r2SCAN+rVV10 gives TiP₂O₆F₂ (space group No. 147) a bulk modulus of 31 GPa. DFT-r2SCAN gives In2GeTe3 (space group Immm) a bulk modulus of 48 GPa. DFT-r2SCAN gives Ga₃ZnSc₃ (space group No. 12) a bulk modulus of 87 GPa. r2SCAN+U+rVV10 gives MnMg₂F₆ (space group No. 136) a bulk modulus of 105 GPa. PET-OMAD-S (machine-learned potential) gives wurtzite beryllium sulphide a bulk modulus of 92 GPa. Measurements on BeS (F-43m) find a bulk modulus of 105 GPa. DFT-r2SCAN predicts that Pd₆FeMg (space group No. 123) has a bulk modulus of 161 GPa. r2SCAN+rVV10 predicts that Suzuki-type MgNa₆Br₈ has a bulk modulus of 21 GPa. DFT-r2SCAN predicts that Zn₈Mg₃Ca (space group No. 156) has a bulk modulus of 68 GPa. DFT-r2SCAN predicts that Hf3PN6 (space group Cmc21) has a bulk modulus of 222 GPa. DFT-r2SCAN predicts that GaIr₂ (space group No. 51) has a bulk modulus of 281 GPa. DFT-r2SCAN gives Au₂Hf₄CN (space group No. 164) a bulk modulus of 179 GPa. r2SCAN+U gives Co3MnF12 (space group C2/c) a bulk modulus of 34 GPa. DFT-r2SCAN predicts that Pt₂ZrMg (space group No. 225) has a bulk modulus of 162 GPa. DFT-PBEsol gives Co2Ni3 (space group I4/mmm) a bulk modulus of 236 GPa. DFT-r2SCAN gives Pd₁₃Co₂Ti₃Hf₂ (space group No. 123) a bulk modulus of 192 GPa. DFT-r2SCAN gives Zn₄Mg₈Ba (space group No. 139) a bulk modulus of 44 GPa. PET-MAD-S 1.6 (machine-learned potential) predicts that Tl₃Ag₃TeSe₅ (space group No. 8) has a bulk modulus of 58 GPa. MACE-MPA-0 (machine-learned potential) predicts that Ni₆Pt₂Fe (space group No. 12) has a bulk modulus of 216 GPa. DFT-PBEsol gives Cu2In3Bi2 (space group C2/m) a bulk modulus of 63 GPa. DFT-r2SCAN predicts that MgPdAuIn (space group F-43m) has a bulk modulus of 114 GPa. DFT-r2SCAN gives Mn₄TaTi (space group No. 216) a bulk modulus of 130 GPa. DFT-PBEsol predicts that Mo₅W₄Nb (space group No. 123) has a bulk modulus of 288 GPa. MACE-MPA-0 (machine-learned potential) gives Au2Pt7 (space group P-31m) (on the lattice of Ru2Pt7) a bulk modulus of 300 GPa. DFT-r2SCAN gives Sc3CuZn (space group Cmcm) a bulk modulus of 77 GPa.